With HSE06, we obtain for cadmium protactinium fluoride (CdPaF$_6$) (space group Fm$\bar{3}$m) a computed E$_g$ (direct) of 2.85 eV.
Calculations on BaB$_2$Se$_4$ (space group I4/m) with HSE06 yield a computed E$_g$ (direct) of 3.25 eV and a computed band-gap energy (incl. SOC) of 3.07 eV.
With r²SCAN+U, we obtain for Ba2Cu2AlF11 (space group P32) a computed E$_g$ (direct) of 3.41 eV.
With HSE06, we obtain for InNF (space group C2/m) a computed E$_g$ (direct) of 3.23 eV and a computed band-gap energy (incl. SOC) of 2.21 eV.
Calculations on barium gadolinium indium selenide (Ba$_2$GdInSe$_5$) (space group Cmc2$_1$) (geometry optimized at the r²SCAN+rVV10 level) with CAM-B3LYP yield a computed E$_g$ (direct) of 4.56 eV. Experimentally, it has a band gap of 2.24 eV (diffuse reflectance).
With B3LYP, we obtain for chalcopyrite LiInTe$_2$ (geometry optimized at the r²SCAN+rVV10 level) a computed E$_g$ (direct) of 2.61 eV. Experiment gives it a band gap of 1.46 eV (chalcopyrite).
Calculations on sodium silver niobium sulfide (Na$_2$AgNbS$_4$) (space group I$\bar{4}$2m) with HSE06 yield a computed E$_g$ (direct) of 2.25 eV and a computed band-gap energy (incl. SOC) of 2.23 eV.
With HSE06, we obtain for K$_4$Ba$_8$SbAs$_3$O$_4$ (space group P1) a computed E$_g$ (direct) of 1.85 eV and a computed band-gap energy (incl. SOC) of 1.77 eV.
With HSE06, we obtain for potassium gadolinium nickel oxide (KGdNiO$_3$) (space group Cmcm) a computed E$_g$ (direct) of 3.51 eV.
Calculations on BaAcSiO$_3$N (space group Pnma) with HSE06 yield a computed E$_g$ (direct) of 4.19 eV.
With r²SCAN+U, we obtain for sodium plutonium oxide (Na$_2$Pu$_2$O$_7$) (space group C2/m) a computed E$_g$ (direct) of 1.24 eV and a computed band-gap energy (incl. SOC) of 0.81 eV.
With r2SCAN, we obtain for lapieite (CuNiSbS$_3$) a computed E$_g$ (direct) of 0.50 eV and a computed band-gap energy (incl. SOC) of 0.48 eV.